Formula, Symmetry, System, Method, Volume [Å³/atom], measured
zhangpeishanite (BaFCl), -, -, PET-OMAD-S+D3(BJ) (machine-learned potential), 21.9, volume = 23.56 Å³/atom (diffraction)
HfK2P2, "Ibam, orthorhombic", -, r2SCAN+rVV10, 30.9, -
Pt2CoNiO6, "Cmmm, orthorhombic", -, r2SCAN+U, 10.6, -
PdAg2Hg, P4/mmm, -, DFT (PBEsol), 16.8, -
OsCoTh2Si2, "Imm2, orthorhombic", -, DFT (r2SCAN), 20.2, -
RhLu3O6, "R3, rhombohedral", -, r2SCAN+rVV10, 12.7, -
TlYTe2, "R-3m, rhombohedral", -, WC, 33.3, -
K3Cu3P2, R-3m, -, DFT (r2SCAN), 23.1, volume = 23.53 Å³/atom (diffraction)
Y2CI2, "R-3m, rhombohedral", -, r2SCAN+rVV10, 26.9, -
Cr, Im-3m, at 8 GPa, DFT (PBE), 11.2, Cr (Im-3m) at ambient pressure: volume = 11.99 Å³/atom (diffraction)
Ba2Pt2Ge, Fdd2, -, DFT (PBE), 26.5, -
GaSbBP3, P3m1, -, DFT (PBEsol), 19.2, -